{"formula": "ZnHg2SeTe2", "sg": "Imm2, #44", "case": "1.5 GPa", "xc": "PBEsol", "atomic volume [Å³/atom]": 29.3}
{"formula": "CoGaF6", "sg": "R-3, #148", "case": "uniaxial strain ∥ [0001]: +1.5%", "xc": "PBEsol+DMFT", "largest long-lived d-shell local moment in the paramagnetic state [μ_B]": 3.820, "instantaneous d-shell moment (maximum over sites) [μ_B]": 3.842}
{"formula": "V2LuO6", "sg": "P-1, #2", "xc": "r2SCAN+U", "linear strain along a (%) per 1% increase in volume": 0.41, "percentage b-axis strain at 1% volumetric strain": 0.46, "percent c-axis strain at 1% volumetric strain": 0.18}
{"formula": "SnAg4", "sg": "R-3m, #166", "xc": "G0W0@r2SCAN", "G0W0 quasiparticle lifetime of electrons 2 eV above the Fermi level [fs]": 13.7, "electron λ_inel (2 eV, G₀W₀) [nm]": 16.5, "electron λ_inel (5 eV, G₀W₀) [nm]": 4.0, "G0W0 hole lifetime at 2 eV [fs]": 11.9, "hot-hole inelastic mean free path λh at 2 eV from one-shot GW [nm]": 13.2}
{"formula": "B19 IrW", "case": "-2.25% biaxial strain in (010), no Poisson relaxation", "xc": "PBEsol", "lowest zone-center optical phonon frequency (negative if imaginary) [cm-1]": 114.7}
{"formula": "BeCd3S4", "sg": "I-42m, #121", "case": "Li incorporated on the Be sublattice", "xc": "HSE06", "remark": "further charges may be stable", "trap level Et − Ev (+/-) [eV]": 0.43, "trap depth Ec − Et (+/-) [eV]": 2.28}
{"formula": "Tl3Ba7O2", "sg": "Cmmm, #65", "xc": "r²SCAN", "total ms (with SOC) [μB per formula unit]": 0.00}
{"formula": "Ta4BC2", "sg": "Cmcm, #63", "xc": "r²SCAN", "calculated bandgap [eV]": 0.00}
{"formula": "ZnAgF5", "sg": "P-1, #2", "xc": "r2SCAN shifted to the HSE06 gap", "refractive index n (λ → ∞)": 1.86, "high-frequency dielectric constant ε∞": 3.45, "n at 589 nm": 2.11, "birefringence Δn at long wavelengths": 0.578, "birefringence at 589 nm": 0.835, "absorption threshold for vertical transitions at α = 1 μm⁻¹ [eV]": 2.23}
{"formula": "MoVTe4", "sg": "Cm, #8", "xc": "r2SCAN+rVV10", "largest sphere-integrated spin magnetic moment [μ_B]": 0.71}
{"formula": "Zn2PtNiSr", "sg": "Cmcm, #63", "xc": "vdW-DF3-opt1", "remark": "doubtful", "N(E) within ~0.2 eV of EF [states/eV per atom]": 0.347}
{"formula": "In2CuPSe2", "sg": "I-4m2, #119", "case": "8 GPa", "xc": "evGW0@r2SCAN", "calculated Eg^dir [eV]": 0.560}
{"formula": "Mn3Al2Ge", "sg": "Cmmm", "xc": "r²SCAN", "elongation ratio of the Wulff shape": 1.09, "flatness of the equilibrium crystal habit": 1.09, "area-averaged γ of the equilibrium crystal shape (ECS) [J/m2]": 1.258, "formation energy of a 5-nanometer particle [eV atom⁻¹]": -0.102}
{"formula": "BaZn3ScGaO7", "sg": "P63mc", "case": "electrons", "xc": "HSE06 with spin–orbit coupling", "absolute Seebeck coefficient S(T = 300 K) at doping level N = 1e+18 cm⁻³ [uV/K]": -360, "absolute Seebeck coefficient S(T = 300 K) at doping level N = 1e+19 cm⁻³ [uV/K]": -174, "absolute Seebeck coefficient S(T = 300 K) at doping level N = 1e+20 cm⁻³ [uV/K]": -48}
{"formula": "MnLu4S7", "sg": "Cm, #8", "xc": "r²SCAN", "E above hull [meV atom⁻¹]": 48, "atomization energy per atom [eV atom⁻¹]": 5.51, "density ρ [g/cm3]": 6.50}
{"formula": "Ni3Pt4CoSi4", "sg": "Pm, #6", "xc": "SevenNet-0 (machine-learned potential)", "Voigt–Reuss–Hill shear modulus [GPa]": 26.94, "E_VRH [GPa]": 77.49, "ν_VRH": 0.438, "aggregate compressional wave velocity VP [km s⁻¹]": 4.512, "polycrystalline transverse sound velocity [km s⁻¹]": 1.494, "elastic Debye temperature θD [K]": 215.6}
{"formula": "Zr2UCa3N6", "sg": "C2/m, #12", "xc": "r²SCAN", "⟨V_Bader⟩(Ca) [Å³]": 12.0, "⟨V_Bader⟩(U) [Å³]": 15.9, "⟨V_Bader⟩(Zr) [Å³]": 11.5, "⟨V_Bader⟩(N) [Å³]": 15.0}
{"formula": "Ni2SrTe3O8Cl2", "sg": "P2_1/c, #14", "xc": "r2SCAN+U+rVV10", "EFG tensor eigenvalue Vzz for Sr [×10²¹ V/m²]": 3.70, "η of the EFG at Sr": 0.64, "absolute value of the nuclear quadrupole coupling constant of strontium [MHz]": 27.3, "highest Sr NQR frequency [MHz]": 4.39}
{"formula": "CuUKS3", "sg": "Cmcm, #63", "xc": "HSE06", "remark": "doubtful", "calculated bandgap [eV]": 2.16}
{"formula": "CsLuTe2", "sg": "P63/mmc", "xc": "r2SCAN+rVV10", "in-plane (ab) hole effective mass [mₑ]": 0.41}
{"formula": "VCu3Se2S2", "sg": "Cmm2, #35", "case": "valence-band holes", "xc": "r2SCAN with spin–orbit coupling", "remark": "The undoped crystal's own electrons and holes change the coefficient by 10 μV/K or more up to 10¹⁸ per cm³ at 900 K, and the second set's often at heavier doping and lower temperature too. Those values hang on the gap, and on giving electrons and holes the same relaxation time. r2SCAN usually makes a gap too narrow. HSE06 gives these bands a gap of 1.77 eV", "absolute Seebeck coefficient S(T = 300 K) at doping level N = 1e+18 cm⁻³ [uV/K]": 528, "absolute Seebeck coefficient S(T = 300 K) at doping level N = 1e+19 cm⁻³ [uV/K]": 337, "absolute Seebeck coefficient S(T = 300 K) at doping level N = 1e+20 cm⁻³ [uV/K]": 182, "absolute Seebeck coefficient S(T = 300 K) at doping level N = 1e+21 cm⁻³ [uV/K]": 70}
{"formula": "Ba2AgF6", "sg": "Cmce", "xc": "r²SCAN", "me*[001] [mₑ]": 3.3, "electron mass parallel to the b-axis [mₑ]": 4.8}
{"formula": "NbMnSe5", "sg": "P2_1/m, #11", "xc": "r2SCAN+rVV10", "interlayer sliding barrier [meV/Å²]": 3.96, "energy barrier for interlayer sliding at the more resistant gap if two exist [meV/Å²]": 3.96}
{"formula": "HfTaSi2As2", "sg": "P4mm", "xc": "r²SCAN", "real relative permittivity (n² − k²) at 633 nm": 14, "imaginary part of the dielectric constant at a wavelength of 633 nm": 13}
{"formula": "Bi3AsS6", "sg": "Cmc21", "case": "electrons", "xc": "r2SCAN with spin–orbit coupling", "remark": "The undoped crystal's own electrons and holes change the coefficient by 10 μV/K or more up to 10¹⁸ per cm³ at 900 K, and the second set's often at heavier doping and lower temperature too. Those values hang on the gap, and on giving electrons and holes the same relaxation time. r2SCAN usually makes a gap too narrow. HSE06 gives these bands a gap of 1.38 eV", "absolute Seebeck coefficient S(T = 900 K) at doping level N = 1e+18 cm⁻³ [uV/K]": -329, "absolute Seebeck coefficient S(T = 900 K) at doping level N = 1e+19 cm⁻³ [uV/K]": -510, "absolute Seebeck coefficient S(T = 900 K) at doping level N = 1e+20 cm⁻³ [uV/K]": -322, "absolute Seebeck coefficient S(T = 900 K) at doping level N = 1e+21 cm⁻³ [uV/K]": -123}
{"formula": "Ti2S", "sg": "P63/mmc", "experimental value": "Ti2S (Pnnm): volume = 14.72 Å³/atom (diffraction)", "xc": "LDA", "atomic volume [Å³/atom]": 15.1}
{"formula": "SrBaS2", "sg": "R-3m, #166", "xc": "r2SCAN+rVV10", "electron effective mass [mₑ]": 0.44}
{"formula": "Pd6Ge2S", "sg": "P-62m, #189", "xc": "r²SCAN", "average interband ε₂ between 800 and 2500 nm": 38}
{"formula": "Fe5Mn2Si8O24", "sg": "Pnnm, #58", "xc": "r2SCAN+U shifted to the HSE06 gap", "refractive index na at 589 nm": 1.82, "refractive index along the b axis at 589 nm": 1.76, "refractive index at 589 nm for light polarized along c": 1.91}
{"formula": "Bi3AgSr3", "sg": "C2/m, #12", "xc": "r2SCAN+rVV10", "EFG tensor eigenvalue Vzz for Ag [×10²¹ V/m²]": 6.99, "η of the EFG at Ag": 0.85}
{"formula": "ZnK2Se2", "sg": "Ibam, #72", "experimental value": "band gap = 3.4 eV (powder, diffuse reflectance)", "xc": "r2SCAN+rVV10", "calculated bandgap [eV]": 2.80}
{"formula": "MoCaSrO5", "sg": "Pna2_1, #33", "xc": "r²SCAN", "atomic volume [Å³/atom]": 13.3}